Simulation summary

Calculations on Cr5 Mo1 V4 (space group P4/mmm) with r²SCAN yield an enthalpy of formation of 0.04 eV atom⁻¹.
Calculations on Ga4 In1 Sb5 (space group I-4) with HSE06 yield an enthalpy of formation of -0.24 eV atom⁻¹.
Calculations on C3 N1 Zr6 (space group C2) with r²SCAN yield an enthalpy of formation of -1.08 eV atom⁻¹.
With SevenNet-l3i5 (machine-learned potential), we obtain for Sb6SeTe8 (space group P3m1) (remark: doubtful: it includes the strain energy of another functional's geometry) an enthalpy of formation of -0.14 eV atom⁻¹.
Calculations on N2 O3 Ti3 (space group Cmcm) with r²SCAN yield an enthalpy of formation of -2.60 eV atom⁻¹.
Calculations on Al6 Pd4 Sr1 (space group P-6m2) with r²SCAN yield an enthalpy of formation of -0.74 eV atom⁻¹.
With r²SCAN, we obtain for La3RhPd2In2Sn (space group Amm2) an enthalpy of formation of -0.90 eV atom⁻¹.
Calculations on LaNi12B6 (space group Cmc21) with r²SCAN yield an enthalpy of formation of -0.41 eV atom⁻¹.
Calculations on Ta3W2 (space group I4/mmm) with r²SCAN yield an enthalpy of formation of -0.09 eV atom⁻¹.
Calculations on Rh3 Ru1 Ti4 (space group P4/mmm) with r²SCAN yield an enthalpy of formation of -0.79 eV atom⁻¹.
Calculations on B1 Ni3 Zr1 (space group Pm-3m) with MACE-MPA-0 (machine-learned potential) yield an enthalpy of formation of -0.35 eV atom⁻¹.
Calculations on As1 Ir1 La1 (space group I4_1md) with r2SCAN+rVV10 yield an enthalpy of formation of -1.16 eV atom⁻¹.
Calculations on Ga1 O5 Sc1 Si1 (space group P-1) with r²SCAN yield an enthalpy of formation of -2.96 eV atom⁻¹.
Calculations on B1 C1 Rh1 Y1 (space group P4/nmm) with r2SCAN+SOC yield an enthalpy of formation of -0.67 eV atom⁻¹.
With r2SCAN+rVV10, we obtain for O1 Sr1 Y1 (space group C2/m) an enthalpy of formation of -2.10 eV atom⁻¹.
With r²SCAN, we obtain for C1 Cr2 Sc2 Si2 (space group C2/m) an enthalpy of formation of -0.55 eV atom⁻¹.
Calculations on YAgSe2 (space group P-421m) with r2SCAN+D3(BJ)-ATM yield an enthalpy of formation of -1.45 eV atom⁻¹.
Calculations on Cr3 Fe1 Nb2 (space group R-3m) with PBEsol yield an enthalpy of formation of -0.06 eV atom⁻¹.
With HSE06, we obtain for Ga4 Ir3 Pt1 (space group P4/mmm) an enthalpy of formation of -0.61 eV atom⁻¹.
Calculations on Ge2Si3C3 (space group Pm) with PET-OMat-S (machine-learned potential) yield an enthalpy of formation of 0.26 eV atom⁻¹.
With PBEsol, we obtain for Ag3 Mo1 (space group Pmmm) an enthalpy of formation of 0.44 eV atom⁻¹.
Calculations on H1 Sb1 Sr1 Zn1 (space group P3m1) with MACE-MPA-0 (machine-learned potential) yield an enthalpy of formation of -0.64 eV atom⁻¹.
With r2SCAN+rVV10, we obtain for C10H8Cl2CoN2 (space group P-1) an enthalpy of formation of -0.15 eV atom⁻¹.
With r²SCAN, we obtain for Cs3RbAuI2Cl (space group Pm) an enthalpy of formation of -1.56 eV atom⁻¹.
Calculations on Pd3 Ta1 (space group Pmmn) with SOGGA yield an enthalpy of formation of -0.51 eV atom⁻¹. Experimentally, Pd3 Ta1 (I4/mmm) has a formation enthalpy of -144.4 kJ/mol (direct synthesis calorimetry at 1473 K).
Calculations on Br3 C1 I2 Sc4 (space group C2/m) with r2SCAN+rVV10 yield an enthalpy of formation of -1.45 eV atom⁻¹.
With PBEsol, we obtain for Cr1 Mo1 O6 (space group P4/mmm) an enthalpy of formation of -1.60 eV atom⁻¹.
With LDA, we obtain for In1 N1 Zn2 (space group P6_3/mmc) (remark: doubtful: it includes the strain energy of another functional's geometry) an enthalpy of formation of 0.14 eV atom⁻¹.
With vdW-DF2, we obtain for La1 Si2 Zn2 (space group P4/mmm) an enthalpy of formation of -0.30 eV atom⁻¹.
With PBEsol, we obtain for Hf5ZrV2N8 (space group P4mm) an enthalpy of formation of -1.65 eV atom⁻¹.
Calculations on Ca3NbAs3O (space group Pnma) with r²SCAN yield an enthalpy of formation of -1.65 eV atom⁻¹.
Calculations on iseite (Mn2Mo3O8) with HSEsol yield an enthalpy of formation of -2.07 eV atom⁻¹.